Simulation summary

| compound | symmetry | measured | method | result |
|---|---|---|---|---|
| CoNbO4 | C2/m | - | r2SCAN+U and r2SCAN | dominant Raman mode frequency 533 cm-1; percent area of the most intense Raman band 18; scattering efficiency of the most intense Raman band 2100 ×10⁻⁹ per cm per sr; total Raman efficiency S_tot 12000 ×10⁻⁹ per cm per sr; Tr(ε∞)/3 5.79 |
| SnGe4O9 | C2 | - | DFT-r2SCAN | dominant Raman mode frequency 551 cm-1; percent area of the most intense Raman band 24; scattering efficiency of the most intense Raman band 160 ×10⁻⁹ per cm per sr; total Raman efficiency S_tot 650 ×10⁻⁹ per cm per sr; Tr(ε∞)/3 3.73 |
| Se3S2 | Cc | - | r2SCAN+rVV10 and r2SCAN | dominant Raman mode frequency 240 cm-1; percent area of the most intense Raman band 18; scattering efficiency of the most intense Raman band 3000 ×10⁻⁹ per cm per sr; total Raman efficiency S_tot 16000 ×10⁻⁹ per cm per sr; Tr(ε∞)/3 5.32 |
| GeO2 | C2 | GeO2 (P42/mnm): electronic permittivity 4.4 (along c) | DFT-r2SCAN | dominant Raman mode frequency 404 cm-1; percent area of the most intense Raman band 76; scattering efficiency of the most intense Raman band 240 ×10⁻⁹ per cm per sr; total Raman efficiency S_tot 320 ×10⁻⁹ per cm per sr; Tr(ε∞)/3 2.61 |
| BiInS3 | P21/m | - | r2SCAN+rVV10 and r2SCAN | dominant Raman mode frequency 274 cm-1; percent area of the most intense Raman band 30; scattering efficiency of the most intense Raman band 4700 ×10⁻⁹ per cm per sr; total Raman efficiency S_tot 16000 ×10⁻⁹ per cm per sr; Tr(ε∞)/3 8.96 |
| BaHf(AsO4)2 | C2/m | - | DFT-r2SCAN | dominant Raman mode frequency 893 cm-1; percent area of the most intense Raman band 24; scattering efficiency of the most intense Raman band 110 ×10⁻⁹ per cm per sr; total Raman efficiency S_tot 430 ×10⁻⁹ per cm per sr; Tr(ε∞)/3 3.04 |
| magnesiotaaffeite-2N'2S (Mg3BeAl8O16) | - | - | DFT-r2SCAN | dominant Raman mode frequency 418 cm-1; percent area of the most intense Raman band 17; Tr(ε∞)/3 2.92 |
| Pb2ZrTiO6 | P4mm | PbZr0.5Ti0.5O3 (perovskite, P4mm): electronic permittivity 5.64 (film, spectroscopic ellipsometry) | DFT-r2SCAN | dominant Raman mode frequency 140 cm-1; percent area of the most intense Raman band 28; scattering efficiency of the most intense Raman band 970 ×10⁻⁹ per cm per sr; total Raman efficiency S_tot 3500 ×10⁻⁹ per cm per sr; Tr(ε∞)/3 5.91 |
| Ag2GaAlO4 | I-4 | - | DFT-r2SCAN | dominant Raman mode frequency 449 cm-1; percent area of the most intense Raman band 66; scattering efficiency of the most intense Raman band 260 ×10⁻⁹ per cm per sr; total Raman efficiency S_tot 400 ×10⁻⁹ per cm per sr; Tr(ε∞)/3 4.21 |
| Sr2ZnSi2O7 | P-421m | - | DFT-r2SCAN | dominant Raman mode frequency 899 cm-1; percent area of the most intense Raman band 27; scattering efficiency of the most intense Raman band 23 ×10⁻⁹ per cm per sr; total Raman efficiency S_tot 86 ×10⁻⁹ per cm per sr; Tr(ε∞)/3 2.83 |
| ScInO3 | R-3 | - | DFT-r2SCAN | dominant Raman mode frequency 408 cm-1; percent area of the most intense Raman band 33; scattering efficiency of the most intense Raman band 130 ×10⁻⁹ per cm per sr; total Raman efficiency S_tot 400 ×10⁻⁹ per cm per sr; Tr(ε∞)/3 4.32 |
| alpha-Al2O3 | - | electronic permittivity 3.1 (single crystal, 300 K) | DFT-r2SCAN | dominant Raman mode frequency 418 cm-1; Tr(ε∞)/3 3.06 |
| GeAsP | C2 | - | r2SCAN+rVV10 and r2SCAN | dominant Raman mode frequency 216 cm-1; percent area of the most intense Raman band 52; scattering efficiency of the most intense Raman band 13000 ×10⁻⁹ per cm per sr; total Raman efficiency S_tot 26000 ×10⁻⁹ per cm per sr; Tr(ε∞)/3 8.82 |
| perovskite NaMgH3 | - | - | DFT-r2SCAN | dominant Raman mode frequency 554 cm-1; percent area of the most intense Raman band 29; scattering efficiency of the most intense Raman band 37 ×10⁻⁹ per cm per sr; total Raman efficiency S_tot 130 ×10⁻⁹ per cm per sr; Tr(ε∞)/3 3.33 |
| K2SnBr6 | P4/mnc | - | r2SCAN+rVV10 and r2SCAN | dominant Raman mode frequency 186 cm-1; percent area of the most intense Raman band 67; scattering efficiency of the most intense Raman band 1800 ×10⁻⁹ per cm per sr; total Raman efficiency S_tot 2600 ×10⁻⁹ per cm per sr; Tr(ε∞)/3 3.42 |
| ordered Sn0.75Ge0.25Se | Pm | - | r2SCAN+rVV10 and r2SCAN | dominant Raman mode frequency 134 cm-1; percent area of the most intense Raman band 13; scattering efficiency of the most intense Raman band 20000 ×10⁻⁹ per cm per sr; total Raman efficiency S_tot 150000 ×10⁻⁹ per cm per sr; Tr(ε∞)/3 14.70 |
| LaY3O6 | C2 | - | DFT-r2SCAN | dominant Raman mode frequency 358 cm-1; percent area of the most intense Raman band 15; scattering efficiency of the most intense Raman band 42 ×10⁻⁹ per cm per sr; total Raman efficiency S_tot 290 ×10⁻⁹ per cm per sr; Tr(ε∞)/3 3.83 |
| ordered Mg0.5Zn0.5F2 | Pnc2 | - | DFT-r2SCAN | dominant Raman mode frequency 266 cm-1; percent area of the most intense Raman band 20; scattering efficiency of the most intense Raman band 1.7 ×10⁻⁹ per cm per sr; total Raman efficiency S_tot 8.5 ×10⁻⁹ per cm per sr; Tr(ε∞)/3 2.19 |
| ordered Mg0.2Cd0.8Se | R3m | - | r2SCAN+rVV10 and r2SCAN | dominant Raman mode frequency 68 cm-1; percent area of the most intense Raman band 24; scattering efficiency of the most intense Raman band 54 ×10⁻⁹ per cm per sr; total Raman efficiency S_tot 230 ×10⁻⁹ per cm per sr; Tr(ε∞)/3 5.95 |
| Sr2Ag2SeSF2 | P4mm | - | DFT-r2SCAN | dominant Raman mode frequency 62 cm-1; percent area of the most intense Raman band 45; scattering efficiency of the most intense Raman band 370 ×10⁻⁹ per cm per sr; total Raman efficiency S_tot 830 ×10⁻⁹ per cm per sr; Tr(ε∞)/3 4.89 |
| YSc3O6 | P21/m | - | DFT-r2SCAN | dominant Raman mode frequency 267 cm-1; percent area of the most intense Raman band 11; scattering efficiency of the most intense Raman band 49 ×10⁻⁹ per cm per sr; total Raman efficiency S_tot 450 ×10⁻⁹ per cm per sr; Tr(ε∞)/3 4.51 |
| Bi6SeO12 | R-3 | - | DFT-r2SCAN | dominant Raman mode frequency 89 cm-1; percent area of the most intense Raman band 33; scattering efficiency of the most intense Raman band 2100 ×10⁻⁹ per cm per sr; total Raman efficiency S_tot 6400 ×10⁻⁹ per cm per sr; Tr(ε∞)/3 5.92 |
| Mg6GeO8 | Fm-3m | - | DFT-r2SCAN | dominant Raman mode frequency 630 cm-1; percent area of the most intense Raman band 81; scattering efficiency of the most intense Raman band 49 ×10⁻⁹ per cm per sr; total Raman efficiency S_tot 60 ×10⁻⁹ per cm per sr; Tr(ε∞)/3 2.99 |
| NiAs-type AlP | P63/mmc | - | DFT-r2SCAN | dominant Raman mode frequency 285 cm-1 |
| Sr3P6O6N8 | P-3 | - | DFT-r2SCAN | dominant Raman mode frequency 644 cm-1; percent area of the most intense Raman band 33; scattering efficiency of the most intense Raman band 86 ×10⁻⁹ per cm per sr; total Raman efficiency S_tot 260 ×10⁻⁹ per cm per sr; Tr(ε∞)/3 3.48 |
| NaHSO4·H2O | Cc | - | DFT-r2SCAN | dominant Raman mode frequency 1037 cm-1; percent area of the most intense Raman band 20; scattering efficiency of the most intense Raman band 38 ×10⁻⁹ per cm per sr; total Raman efficiency S_tot 190 ×10⁻⁹ per cm per sr; Tr(ε∞)/3 2.14 |